Simulation summary

crystal	space group	system	functional	result	experimental value
C8H2CdCl2O4	P21/c, no. 14	-	r²SCAN+rVV10	bulk over shear modulus 1.95; longitudinal sound speed 3.20 km/s; transverse sound speed 1.76 km/s; mean sound speed 1.97 km/s; Debye temperature 251 K; minimum lattice thermal conductivity 0.69 W/(m K)	-
C14H8Fe2N6O4S4	P-1	at 8 GPa	PBEsol+DMFT	largest lasting moment of a d shell in the paramagnet 1.205 μB; largest instantaneous moment of a d shell 2.015 μB	-
α-Ti	P63/mmc	+0.5% biaxial strain in the (10-10) plane	PET-OMAD-S (machine-learned potential)	volume 16.8 Å³/atom	unstrained Ti (P63/mmc): volume 17.66 Å³/atom (diffraction)
Fe2VTe4	C2/m	-	r²SCAN	shear modulus 12.1 GPa; Young's modulus 30.8 GPa; Poisson ratio 0.27; density 6.15 g/cm³; hydrostatic bulk modulus 16.7 GPa; universal anisotropy index 5.8	-
LaPt2	P6/mmm, no. 191	-	r²SCAN	interband ε2 (0.5 eV) 17; interband ε2 (0.75 eV) 7.5; interband ε2 (1 eV) 4.6; interband ε2 (1.25 eV) 4.9; interband ε2 (1.5 eV) 13; interband ε2 (2 eV) 24	-
Fe7CoN2	Fm-3m, no. 225	-	r²SCAN	net magnetic moment 2.09 μB/atom	-
PdSe2S4Cl2	P-1, no. 2	-	r²SCAN+rVV10	electrons per atom (filled shells, Pd 4d) 8.9; band centre from the valence band top (filled shells, Pd 4d) -2.25 eV; electrons per atom (filled shells, Se 4p) 3.8; electrons per atom (filled shells, S 3p) 4.1; electrons per atom (filled shells, Cl 3p) 5.5; band centre from the valence band top (filled shells, Cl 3p) -2.45 eV	-
Ti2VIn	P4/mmm, no. 123	-	r²SCAN	electrons per atom (filled shells, In 5p) 2.6; band centre from the Fermi level (filled shells, In 5p) -2.71 eV	-
HfNiGe	P-6m2, no. 187	-	GGA-PBEsol	formation energy -0.73 eV/atom	-
PbSi4C5	I-4m2	-	GGA-PBEsol	lowest optical phonon at the zone centre (negative if imaginary) 104.3 cm⁻¹	-
SrIr4SnP2	P4/mmm, no. 123	-	r²SCAN	plasma frequency 3.53 eV; rms Fermi velocity 5.35 ×10⁵ m/s; resistivity times mean free path 22.3 ×10⁻¹⁶ Ω m²; lowest plasma frequency 2.45 eV; highest plasma frequency 3.95 eV; resistivity times mean free path along best axis 18.4 ×10⁻¹⁶ Ω m²	-
CaPt3B	P-6m2, no. 187	-	HSE	density of states within about 0.2 eV of the Fermi level 0.113 states/eV per atom	-